## anti-ThCr2Si2-type La$_{2}$BiO$_{2}$
DFT-r2SCAN results
lattice constant a: 4.077 Å
lattice constant c: 14.25 Å
expt.: a = 4.084 Å (powder)

## CsCu2BiCl6 (space group R-3), -1% uniaxial strain along [0001]
DFT-r2SCAN results
lattice constant a: 6.901 Å
lattice constant c: 24.15 Å
density: 3.409 g/cm³
mean distance to the nearest neighbour: 2.397 Å
shortest distance from Cu to its first shell of neighbours: 2.220 Å
longest distance from Cu to its first shell of neighbours: 2.220 Å

## Ca$_{4}$Bi$_{6}$O$_{13}$ (space group Amm2, #38), at a pressure of 15 GPa
DFT-HSE06 results
lattice constant a: 6.993 Å
lattice constant b: 16.30 Å
lattice constant c: 5.649 Å
density: 8.367 g/cm³
mean distance to the nearest neighbour: 2.104 Å
shortest distance from O to its first shell of neighbours: 1.997 Å
expt.: Ca4Bi6O13 (Amm2): a = 7.206 Å (X-ray diffraction, on the paper's own axes)

## B2 ScAl (space group Pm-3m, #221)
AM05 results
lattice constant a: 3.346 Å
expt.: a = 3.45 Å (CsCl type, 298 K)